DFT results

Crystal  Space group  System  Functional  Result  expt.
trigonal C4MoSi3  P3m1, No. 156  -  PBE  lattice constant a 3.109 Å; lattice constant c 10.64 Å; density 4.254 g/cm³; mean distance to the nearest neighbour 1.914 Å; shortest distance between two atoms 1.894 Å  -
half-Heusler TiCoSb  F-43m  -  PBEsol  lattice constant a 5.817 Å; density 7.711 g/cm³; mean distance to the nearest neighbour 2.519 Å  a = 5.883 Å (C1b half-Heusler, X-ray powder diffraction)
rhombohedral AsB2Sb  R3m, No. 160  +0.75% uniaxial strain along [0001]  PBEsol  lattice constant a 3.537 Å; lattice constant c 17.50 Å; density 5.736 g/cm³; mean distance to the nearest neighbour 2.118 Å; shortest distance from B to its first shell of neighbours 2.062 Å; longest distance from B to its first shell of neighbours 2.284 Å  -
rhombohedral AlN2Sc  R-3m, No. 166  +0.8% biaxial strain in the (0001) plane  PBEsol  lattice constant a 3.057 Å; lattice constant c 14.65 Å; density 4.198 g/cm³; mean distance to the nearest neighbour 2.121 Å; shortest distance from Sc to its first shell of neighbours 2.201 Å; longest distance from Sc to its first shell of neighbours 2.201 Å  -
zinc blende ZnO  -  at 6 GPa  PBEsol  lattice constant a 4.494 Å; density 5.955 g/cm³; mean distance to the nearest neighbour 1.946 Å; shortest distance from Zn to its first shell of neighbours 1.946 Å; longest distance from Zn to its first shell of neighbours 1.946 Å; change in volume -3.678 %  ZnO (phase not stated) at ambient pressure: density = 5606 kg/m³ (hexagonal); ZnO (zinc blende, F-43m) at ambient pressure: a = 4.463 Å
wurtzite indium mononitride  -  -  PBEsol  lattice constant a 3.539 Å; lattice constant c 5.716 Å; density 6.901 g/cm³; mean distance to the nearest neighbour 2.157 Å; shortest distance from N to its first shell of neighbours 2.157 Å; longest distance from N to its first shell of neighbours 2.166 Å  a = 3.544 Å (wurtzite, 300 K), density = 6.99 g/cm³ (wurtzite)
rhombohedral calcium carbodiimide  R-3m, No. 166  -  r²SCAN  lattice constant a 3.689 Å; lattice constant c 14.83 Å; density 2.284 g/cm³; mean distance to the nearest neighbour 1.539 Å; shortest distance from Ca to its first shell of neighbours 2.465 Å; longest distance from Ca to its first shell of neighbours 2.465 Å  a = 3.701, c = 14.714 Å (diffraction), density = 2.29 g/cm³ (hexagonal, 298 K)
CdZnS2  P3m1  -  r²SCAN  lattice constant a 3.966 Å; lattice constant c 6.580 Å; density 4.483 g/cm³; mean distance to the nearest neighbour 2.388 Å; shortest distance between two atoms 2.326 Å  -